Formula & Space group & System & Functional & Remark & Result & measured \\
\hline
SiO2 & Cmce & - & r2SCAN & - & energy above hull 20 meV/atom; cohesive energy 6.45 eV/atom; density 1.94 g/cm³ & SiO2 (phase not stated): cohesive energy 1864.9 kJ/mol, or 6.4428 eV per atom (enthalpy of atomisation at 298 K), density 2.65 g/cm³ (crystalline) \\
Mg3N4W & Pmn2_1 & - & r2SCAN & - & electrons per atom (filled shells, W 5d) 3.5; band centre from the valence band top (filled shells, W 5d) -3.31 eV; electrons per atom (filled shells, N 2p) 4.6; band centre from the valence band top (filled shells, N 2p) -1.86 eV & - \\
CsGeI3 & C2/m & - & r2SCAN+rVV10 & - & volume 41 Å³/atom & CsGeI3 (R3m): volume 42.79 Å³/atom (293 K, diffraction) \\
C20H24Mo2N2O8 & P-1 & - & r2SCAN+rVV10 & - & elastic constant (C11) 23.4 GPa; elastic constant (C12) 12.4 GPa; elastic constant (C13) 13.9 GPa; elastic constant (C22) 19.8 GPa; elastic constant (C23) 9.0 GPa; elastic constant (C33) 19.3 GPa & - \\
BeCoRe & Imma & - & r2SCAN+DMFT at 600 K with a fixed double counting & - & magnetic ions' share of the states at the poorer edge of the gap by DMFT, taken as 0 if there is no gap or a wide band sets it 0.00 % & - \\
FeV & I4/mcm & double counting: fixed, bands: pbesol, kelvin: 600 & PBEsol+DMFT at 600 K with a fixed double counting & - & magnetic ions' share of the states at the poorer edge of the gap by DMFT, taken as 0 if there is no gap or a wide band sets it 0.00 % & - \\
BO3SbSr3 & P6_3/mmc & substitutional tellurium on the antimony site (TeSb) & r2SCAN with HSE06 band edges & - & unpaired electrons (charge +1) 0.00; unpaired electrons (charge 0) 1 & - \\
C3GeTa4 & P6_3/mmc & - & r2SCAN & - & net moment 0.0 μB/atom & - \\
AmB4Ga3O12 & C2 & - & HSE06 & - & calculated least direct gap 3.60 eV & - \\
AgP15 & P-1 & interstitial hydrogen (H(i)) & r2SCAN+rVV10 with HSE06 band edges & - & transition level above valence band (+1/-1) 1.27 eV; transition level below conduction band (+1/-1) 0.38 eV & - \\
CsDyI6Sn & P312 & - & r2SCAN+rVV10 shifted to the HSE06 gap & 4f levels left out & onset of direct absorption at 1 per μm 3.46 eV; calculated onset above band gap 0.00 eV; onset of direct absorption at 10 per μm 3.54 eV; direct absorption at 589 nm 0.00 per μm; efficiency of an ideal solar cell 0.5 μm thick by direct absorption 1.4 % & - \\
PdPt3Th4 & Pmm2 & - & r2SCAN & - & mean Bader basin volume (Th) 22.5 Å³; mean Bader basin volume (Pd) 25.0 Å³; mean Bader basin volume (Pt) 27.4 Å³ & - \\
cubic Pd(111)/cubic Bi2Ru2O7(111) junction & - & - & r2SCAN+rVV10 & - & work of separation 2.09 J/m²; shortest distance across 2.09 Å; contact potential 1.63 eV & - \\
O6Sc5 & C2/m & - & r2SCAN & - & reflectance (450 nm) 39 %; reflectance (550 nm) 69 %; reflectance (633 nm) 75 %; reflectance (650 nm) 76 % & - \\
L21 Fe2MnSi & - & - & PBEsol+DMFT & - & largest lasting moment of a d shell in the paramagnet 2.665 μB; largest instantaneous moment of a d shell 3.010 μB & - \\
IrLa3Zn & Fmmm & - & r2SCAN & - & mean Bader charge (La) 1.04 e; mean Bader charge (Ir) -1.90 e; mean Bader charge (Zn) -1.23 e & - \\
As3N4U4 & Amm2 & - & r2SCAN & - & states at Fermi level with spin-orbit coupling 0.70 per eV per atom & - \\
AgF5Rh & C2/c & - & r2SCAN & - & site moments (Ag) 0.21 μB; site moments (Rh) 0.39 μB & - \\
Al3CuNi4 & P4/mmm & - & linear response in r2SCAN & - & electron-phonon coupling λ 0.24 & - \\
NaNp4O12 & P-1 & - & r2SCAN+U & - & energy of formation -2.9 eV/atom & - \\
C17H14BFN2O2 & P2_1 & - & r2SCAN+rVV10 & - & electron mass (along b) 2.9 m_e & - \\
VNbCSn & P-3m1 & Zr substituting for V, 1 in 8 & PBEsol & - & substitution energy -0.6 eV & - \\
RbRhH4 & P-1 & - & r2SCAN & - & volume 14 Å³/atom & - \\
ordered AuAlS0.5Te0.5Se & C2 & - & PBEsol & doubtful & mean electronic relative permittivity 9.600; long-wavelength refractive index (mean over directions) 3.098 & - \\